Simulation summary

Cs4RbCuSb2 (R-3m), +2% strain along the [1-100] axis, no transverse cell relaxation by PBEsol -> energy relative to the unstrained cell 1.151 meV/atom, uniaxial stress, positive in tension 0.462 GPa
monoclinic Nb2O5(100)/cubic AlSb(110) interface by r²SCAN+rVV10 -> work of separation 0.867 J/m², shortest distance across 1.79 Å, interface dipole 0.210 eV
thorium nitride fluoride (R-3m), biaxial ε∥ = +0.75%, (0001) plane by HSE06 -> calculated smallest direct gap 3.282 eV, energy relative to the unstrained cell 1.512 meV/atom, mean in-plane stress, positive in tension 2.043 GPa; vs observed: unstrained ThNF (R-3m): band gap 3.0 eV (approximate experimental value)
K3Sn(CO3)(PO4) (P21/m) by r²SCAN -> mean Bader basin volume (K) 20.6 Å³, mean Bader basin volume (Sn) 25.1 Å³, mean Bader basin volume (C) 3.6 Å³, mean Bader basin volume (P) 2.8 Å³, mean Bader basin volume (O) 17.2 Å³
thallium zinc phosphate (P2_1) by r²SCAN -> electron Frohlich coupling 4.32, electron polaron binding 149 meV, electron polaron mass 2.0 m_e, hole Frohlich coupling 12.5, mean longitudinal polar phonon 32 meV
CaF2 (Fm-3m), vacancy of Ca next to a vacancy of Ca by HSE06 (remark: v_Ca–v_Ca(-4) may not be converged) -> binding energy (positive if they attract) (Fermi level at mid-gap) -2.21 eV, binding energy (positive if they attract) (Fermi level at the conduction band's bottom) -2.21 eV
arsenic dioxide (P2_1/m) by r²SCAN+rVV10 -> energy above hull 33 meV/atom, cohesive energy 4.17 eV/atom, density 4.29 g/cm³
K2MnCrCl6 (I4/m) by HSE06 -> calculated band gap 3.1 eV
SrRhAuGa2 (P4/nmm), (110) surface, 8.7 Å film by r²SCAN+D3(BJ)-ATM (remark: doubtful) -> density of states within about 0.2 eV of the Fermi level 0.386 states/eV per atom
Sr2ZnGa3Al4 (P-4m2) by r²SCAN -> states at the Fermi level 0.22 per eV per atom
CuMgInTe3 (Cm) by the study of doping limits (r²SCAN, against HSE06's band edges) -> n-type doping limit below the conduction-band bottom 0.42 eV, p-type doping limit above the valence-band top 0.24 eV, higher doping limit 0.42 eV
TaMo7 (P4/mmm), neutral Ta vacancy, 32-atom cell, Ta-rich by PET-MAD-S 1.6 (machine-learned potential) -> formation energy 3.5 eV